Within r²SCAN+rVV10, NpRhRbS3 (P21/m, monoclinic) is found to have a formation energy relative to the convex hull of 93 meV/atom, a cohesive energy Ec of 4.85 eV/atom, a DOS(EF) of 0.43 per eV per atom, a bare electronic specific heat coefficient γ of 6.06 mJ/(mol K²), a crystal density of 5.53 g/cm³ and a ΔHf (incl. SOC) of -1.371 eV/atom.
CrV2S4Se2 (P3m1, trigonal) was studied in PBEsol+DMFT, where its Sommerfeld coefficient γ equals 25.830 mJ/(mol K²).
Ru5NbSi4 (P4/mmm, tetragonal) was studied in r²SCAN, where its formation energy relative to the convex hull equals 20 meV/atom, its cohesive energy Ec equals 6.27 eV/atom, its DOS(EF) equals 0.35 per eV per atom, its bare electronic specific heat coefficient γ equals 8.3 mJ/(mol K²) and its crystal density equals 9.07 g/cm³.
Within r²SCAN, FeRh2Ge (I4/mmm, tetragonal) is found to have a formation energy relative to the convex hull of 9 meV/atom, a cohesive energy Ec of 5.26 eV/atom, a DOS(EF) of 0.26 per eV per atom, a bare electronic specific heat coefficient γ of 2.44 mJ/(mol K²) and a crystal density of 10.3 g/cm³.
V3CrPd12 (P4/mmm) was studied in r²SCAN, where its formation energy relative to the convex hull equals 0.0 meV/atom, its cohesive energy Ec equals 4.42 eV/atom, its DOS(EF) equals 0.89 per eV per atom, its bare electronic specific heat coefficient γ equals 33.6 mJ/(mol K²) and its crystal density equals 10.5 g/cm³.
Sn2Ni3Ca2 (Pmma, orthorhombic) was studied in r²SCAN, where its formation energy relative to the convex hull equals 30 meV/atom, its cohesive energy Ec equals 3.92 eV/atom, its DOS(EF) equals 0.56 per eV per atom, its bare electronic specific heat coefficient γ equals 9.24 mJ/(mol K²), its crystal density equals 5.71 g/cm³ and its ΔHf (incl. SOC) equals -0.401 eV/atom.
YIr4B4 (P42/n) was studied in r²SCAN, where its formation energy relative to the convex hull equals 0.0 meV/atom, its cohesive energy Ec equals 7.00 eV/atom, its DOS(EF) equals 0.24 per eV per atom, its bare electronic specific heat coefficient γ equals 5.22 mJ/(mol K²), its crystal density equals 13.07 g/cm³ and its ΔHf (incl. SOC) equals -0.607 eV/atom.
Within r²SCAN, FeB-type PtNd (remark: 4f levels left out) is found to have a formation energy relative to the convex hull of 0.0 meV/atom, a DOS(EF) of 0.53 per eV per atom, a bare electronic specific heat coefficient γ of 2.50 mJ/(mol K²), a crystal density of 11.71 g/cm³ and a ΔHf (incl. SOC) of -1.233 eV/atom. As measured, it has a formation enthalpy of -208.8 kJ/mol (direct synthesis calorimetry at 1477 K).